[PBEsol, harmonic] Au2GaNa (space group No. 62), element: Na: upper bound over lower bound of the lowest phononic bandgap from DFT-PBEsol (taken as 1 without a gap) = 1, phonon zero-point energy (ZPE) with the PBEsol functional = 21.5 meV per atom, vibrational contribution to the entropy at T = 298 K from DFT-PBEsol = 178.4 J/(mol K), average Na vibrational frequency (PBEsol) = 159 cm⁻¹, PBEsol ⟨F⟩ of Na = 36 N/m
[r2SCAN] ziesite (Cu2O7V2): average atomic volume at 300 K = 13.36 Å^3/atom, theoretical density at a temperature of 300 K = 3.85 g/cm^3, static-lattice bulk modulus = 70 GPa, bulk modulus at 0 K = 68 GPa, bulk modulus at 300 K = 67 GPa, heat capacity at constant pressure (T = 300 K) = 204 J/(mol K); vs expt.: volume 13.30 Å³/atom (diffraction), density 3.86 g/cm³ (β (ziesite), measured specific gravity, synthetic), bulk modulus 53.9 GPa (single crystal, single-crystal X-ray diffraction in helium)
[r2SCAN] Rh9Sc2Y (space group No. 166): energy above hull (E_hull) = 67 meV per atom, cohesive energy (E_coh) = 5.66 eV atom⁻¹, N(E_F) = 0.91 per eV per atom, unrenormalised electronic heat capacity coefficient = 25.6 mJ/(mol K²), density = 9.34 g/cm^3
[r2SCAN] Fe2Ga8La (space group No. 55): energy above hull (E_hull) = 14 meV per atom, cohesive energy (E_coh) = 3.57 eV atom⁻¹, N(E_F) = 0.21 per eV per atom, unrenormalised electronic heat capacity coefficient = 5.5 mJ/(mol K²), density = 7.34 g/cm^3
[PBEsol+DMFT] Pd4Pt3 (space group No. 146): γ_el = 32.123 mJ/(mol K²)
[r2SCAN] Ag2AlMg2 (space group No. 71): energy above hull (E_hull) = 64 meV per atom, cohesive energy (E_coh) = 2.66 eV atom⁻¹, N(E_F) = 0.28 per eV per atom, unrenormalised electronic heat capacity coefficient = 3.25 mJ/(mol K²), density = 5.06 g/cm^3
[r2SCAN] LaNiPtGa2 (space group P4/nmm): energy above hull (E_hull) = 8 meV per atom, cohesive energy (E_coh) = 4.83 eV atom⁻¹, N(E_F) = 0.59 per eV per atom, unrenormalised electronic heat capacity coefficient = 6.90 mJ/(mol K²), density = 9.54 g/cm^3, spin-orbit-corrected formation energy per atom = -0.836 eV atom⁻¹
[PBEsol+DMFT at 600 K with a fixed double counting] GaTi2V (space group No. 63), double counting: fixed, bands: pbesol, kelvin: 600: magnetic-ion PDOS normalized to the total DOS at the poorer DMFT gap edge (0 when the gap is absent or determined by a wide band) = 0.00 %, electronic heat capacity coefficient by DMFT = 16.8 mJ/(mol K²)